Calculated properties

When trigonal Sr2OF2 [P-3m1] is calculated with DFT (r2SCAN), the volume is 17 Å³ per atom.
We ran DFT (r2SCAN) on lonsdaleite silicon and found that its volume is 20 Å³ per atom. In experiments on Si (Fd-3m), the volume is 20.02 Å³/atom (diffraction).
We ran DFT-PBEsol on trigonal PdInGaTe3 [P3m1] and found that its volume is 25 Å³ per atom.
We ran DFT (LDA) on trigonal IrRhAg2 [P3m1] and found that its volume is 15 Å³ per atom.
We ran DFT-PBE on hexagonal Mg3Zr2Sb3 [P6_3/mcm] and found that its volume is 24 Å³ per atom.
We ran PET-OMAD-S (machine-learned potential) on cubic NaHg2 [Fd-3m] and found that its volume is 25 Å³ per atom. When NaHg2 (P6/mmm) is measured, the volume is 23.58 Å³/atom (diffraction).
When tetragonal MnTlAs [P4/nmm] is calculated with r2SCAN+rVV10, the volume is 24 Å³ per atom.
We ran vdW-DF-cx on tetragonal TaNbS [P4/nmm] and found that its volume is 17 Å³ per atom.
When tetragonal LiMg3Au4Ge4 [I-42m] (NM calculation) is calculated with DFT (r2SCAN), the volume is 19 Å³ per atom.
When monoclinic AlGa3O6 [Cm] is calculated with MACE-MPA-0 (machine-learned potential), the volume is 11 Å³ per atom.
We ran DFT (r2SCAN) on rhombohedral NaYMn2O6 [R32] and found that its volume is 10 Å³ per atom.
When rock-salt hafnium nitride (-0.8% strain applied along the [110] axis) is calculated with DFT-PBE, the volume is 12 Å³ per atom. Experiment gives unstrained HfN (Fm-3m) a volume of 11.53 Å³/atom (diffraction).
We ran DFT-PBE on zinc-blende gallium arsenide and found that its volume is 24 Å³ per atom. In the lab, it shows a volume of 22.59 Å³/atom (diffraction).
We ran r2SCAN+rVV10 on rhombohedral K4S3 [R-3m] and found that its volume is 30 Å³ per atom.
We ran DFT (r2SCAN) on tetragonal Sr2NiNbO6 [I4/m] and found that its volume is 12 Å³ per atom.
We ran DFT (r2SCAN) on MgHfZr [Cmcm] and found that its volume is 22 Å³ per atom.
We ran DFT (r2SCAN) on tetragonal Pt2HgZn [P4/mmm] and found that its volume is 16 Å³ per atom.
When tetragonal Ba3MnTe4Br [I4/mcm] is calculated with DFT-PBE, the volume is 36 Å³ per atom.
When cubic YAuPb [F-43m] is calculated with DFT (r2SCAN), the volume is 26 Å³ per atom. In the lab, it shows a volume of 25.39 Å³/atom (diffraction).
When tetragonal Ga2AlPAs2 [I-4m2] is calculated with rSCAN, the volume is 22 Å³ per atom.
We ran MEAM (force field) on L10 CuPd [P4/mmm] and found that its volume is 13 Å³ per atom. In the lab, CuPd (Pm-3m) shows a volume of 13.34 Å³/atom (diffraction).
When trigonal RaPdH2 [P3_121] is calculated with DFT (r2SCAN), the volume is 18 Å³ per atom.
When α-Ta2C [P-3m1] (at 3 GPa) is calculated with DFT-PBEsol, the volume is 13 Å³ per atom. Measurements on Ta2C (P-3m1) at ambient pressure find a volume of 13.77 Å³/atom (293 K, diffraction).
When rhombohedral Ba2BiCl [R-3m] is calculated with r2SCAN+rVV10, the volume is 40 Å³ per atom.
When PaO(IO4) [P212121] is calculated with DFT (r2SCAN), the volume is 14 Å³ per atom.
When cubic Ni2MnIn [Fm-3m] is calculated with DFT (r2SCAN), the volume is 14 Å³ per atom. In the lab, it shows a volume of 13.96 Å³/atom (diffraction).
When HfZrTc [I4mm] is calculated with DFT (r2SCAN), the volume is 20 Å³ per atom.
When rock-salt barium selenide [Fm-3m] (-1% strain applied along the [110] axis) is calculated with DFT-PBEsol, the volume is 35 Å³ per atom. Measurements on unstrained BaSe (Fm-3m) find a volume of 35.94 Å³/atom (diffraction).
When hexagonal LiRe2 [P6_3/mmc] is calculated with DFT (r2SCAN), the volume is 15 Å³ per atom.
When orthorhombic VIrP [Pnma] is calculated with DFT (r2SCAN), the volume is 14 Å³ per atom.
When tetragonal LiRe2Al4 [I4/mmm] is calculated with DFT-PBEsol, the volume is 14 Å³ per atom.
When rhombohedral NiCrF6 [R-3] is calculated with DFT-PBE, the volume is 12 Å³ per atom.